Simulation summary

At the r²SCAN+rVV10 level, PdTeSe [P-3m1] shows a magnetic moment per atom of 0.00 μB/atom.
According to r²SCAN+rVV10, Rb2KBi [P63/mmc] has a mean atomic volume of 48.0 Å^3/atom.
At the r²SCAN+rVV10 level, PbEuSe2 [R-3m] shows a calculated band gap of 0.07 eV.
At the PW91 level, Ru2Ir [P-3m1] shows a calculated band gap of 0.00 eV.
According to r²SCAN+rVV10, hafnium fluoride [I4/mmm] has a mean atomic volume of 12.9 Å^3/atom. In experiments on HfF4 (C2/c), the volume is 11.89 Å³/atom (diffraction).
At the PET-OMAD-S+D3(BJ) (machine-learned potential) level, fluorite CdF2 [Fm-3m] shows a mean atomic volume of 12.8 Å^3/atom. In the lab, it shows a volume of 13.03 Å³/atom (diffraction).
According to HSE, Na(HF)2F·H2O [P-1] has a calculated Eg^dir of 8.09 eV.
At the r²SCAN level, Rb3Nb5O10 [Amm2] shows a D_calc of 5.49 g cm⁻³, a cohesive energy (E_coh) of 6.03 eV per atom and an electronic DOS g(EF) of 0.307 per eV per atom.
At the GGA-PBEsol level, α-molybdenum diboride [P6/mmm] shows a unit-cell edge length a of 3.017 Å, a unit-cell edge length c of 3.289 Å, a D_calc of 7.532 g cm⁻³, an average distance from each atom to its closest neighbor of 1.960 Å and an average distance from Mo to its 12 nearest neighbors of 2.395 Å. In the lab, it shows a = 3.06, c = 3.12 Å (C32) and a density of 7.99 g/cm³ (hexagonal, theoretical density from lattice).
At the PBE+D3(BJ) level, BaAlGeH [P3m1] shows a calculated band gap of 0.73 eV.
At the r²SCAN+rVV10 level, InGeTe3 [P-31m] shows a D_calc of 5.94 g cm⁻³ and a cohesive energy (E_coh) of 3.11 eV per atom.
At the PBEsol, Reuss's bound at 300 K level, La3ScO [Pm-3m] shows a PBEsol-calculated K_Reuss at 300 K of 59 GPa.
At the r²SCAN level, Ac2CuO4 [I4/mmm] shows a D_calc of 9.47 g cm⁻³, an energy above the convex hull of competing phases of -18 meV per atom and a cohesive energy (E_coh) of 6.02 eV per atom.
According to HSE06, of the electrons alone, at long wavelengths, Cs3BiF6 [Fm-3m] has a n_max − n_min of 0.000 and a n of 1.480.
According to r²SCAN+rVV10, Ba2Sb2P5Br [P21/m] has a calculated band gap of 0.64 eV.
According to r²SCAN+U, Mn2MoO4 [C2/m] has a largest local moment of 4.27 Bohr magnetons, a saturation magnetic polarisation Js of 0.27 T and an energy change from FM to the most stable non-FM ordering of -45 meV per magnetic atom.
According to PBE+D3(BJ), a 2D slab of tetradymite-type Bi2SeTe2 [R-3m] (3-layer) has an energy of cleavage of 0.44 J/m².
According to r²SCAN, Na3Pt2B [P4/mbm] has a magnetic moment per atom of 0.00 μB/atom.
According to HSE, NaCuTe [P4/nmm] has a calculated Eg^dir of 1.70 eV and a calculated band gap with SOC of 1.47 eV.
At the HSE level, AlGeS3 [R-3] shows a calculated band gap of 2.78 eV.
According to GGA-PBEsol, NaCl-type scandium monoarsenide ((001) plane strained biaxially by +1%) has a mean atomic volume of 20.1 Å^3/atom. Experiment gives unstrained ScAs (Fm-3m) a volume of 20.39 Å³/atom (diffraction).
At the r²SCAN level, CrSiO3(OH) [Pm] shows a largest local moment of 2.32 Bohr magnetons, a saturation magnetic polarisation Js of 0.00 T and an energy change from FM to the most stable non-FM ordering of -123 meV per magnetic atom.
According to r²SCAN, SrNi3 [R-3m] (remark: the magnetic order is undecided) has a largest local moment of 0.44 Bohr magnetons, a saturation magnetic polarisation Js of 0.14 T, a magnitude of the spin polarization at the Fermi level of 36 % and an energy change from FM to the most stable non-FM ordering of 0.0 meV per magnetic atom.
According to DD-r²SCANH with spin-orbit coupling, calcium hafnium sulfide [Cmcm] has a DD-r2SCANH minimum direct gap minus fundamental gap of 0.38 eV.
According to PET-OMAD-S (machine-learned potential), blue gold (AuIn2) has a speed of sound (longitudinal, polycrystalline) of 2.946 km/s, a transverse sound velocity vt of the polycrystalline aggregate of 1.226 km/s and a Debye temperature from elastic wave velocities of 144.6 K. Experimentally, it has a Debye temperature of 187 K.
At the r²SCAN level, TlI3Cl6 [R-3] shows a calculated band gap of 1.29 eV.
According to GGA-PBEsol, the (010) surface of SrCaSi [Pnma] (7.3 Å film) has an average distance from each atom to its closest neighbor of 2.948 Å, a film thickness (nucleus to nucleus) of 5.893 Å and a minimum interatomic distance of 2.848 Å.
At the GGA-PBE level, NaSnP [P63mc] shows a mean atomic volume of 26.9 Å^3/atom.
According to PBEsol on HSE06 bands+SOC, zinc blende boron monoarsenide has a μn (directional avg., T = 300 K) of 1353 cm2/V·s and a Tr(μh)/3 at T = 300 K of 2128 cm2/V·s.
According to r²SCAN, dysprosium orthoborate [P212121] has a hydrostatic piezoelectric strain constant of 0.0 pC/N, a highest piezoelectric charge constant in shear of 4.0 pC/N and a maximum thickness-shear electromechanical coupling coefficient k² of 1.2 %.
At the GGA-PBEsol level, CdZn5Se6 [P3m1] (remark: doubtful) shows an ε(0) of 10.4.
According to GGA-PBEsol, ZrSiC2 [P3m1] (remark: doubtful) has a CBM effective mass of 0.23 m₀.